Crystal	Space group	Theory	Result	experimental value
monoclinic Y4Co2Sn5	C2/m, #12	DFT (r2SCAN)	E_hull 32 meV/atom; crystal binding energy relative to isolated atoms 4.45 eV/atom; density of states at the Fermi level 0.45 per eV per atom; unenhanced Sommerfeld coefficient γ 11.8 mJ/(mol K²); mass density 6.84 g cm⁻³; energy of formation including the spin-orbit interaction -0.609 eV/atom	-
YCoGe	P63/mmc	PBEsol+DMFT	electronic specific-heat coefficient γ 9.309 mJ/(mol K²)	YCoGe (Pnma): Sommerfeld coefficient = 6.6 mJ/(mol K²) (below 10 K, from the specific heat, on a single crystal)